compound  space group  system  measured  theory  volume [Å³ per atom]
Y0.5Ca0.5TiO3  Pnma, #62  random-alloy phase  -  r2SCAN+U  11
AuEr  Pm-3m, #221  -  volume 22.08 Å³/atom (diffraction)  r2SCAN  22
Ba3CaTe4  P4/mmm  -  -  r2SCAN  41
Au7GaSb2Sn2  I4/mmm, #139  -  -  r2SCAN  23
Bi2PPbSbSnZn2  P1, #1  m/n superlattice, m = 1, n = 1  -  PBEsol  31
PoZr  P63/mmc, #194  uniaxial [1-100] strain of +0.5%  unstrained PoZr (P63/mmc): volume 24.30 Å³/atom (diffraction)  LDA  25
yttrium chloride  C2/m, #12  -  volume 31.05 Å³/atom (diffraction)  vdW-DF-cx  31
Ge2N4Ti  R-3, #148  -  -  r2SCAN  13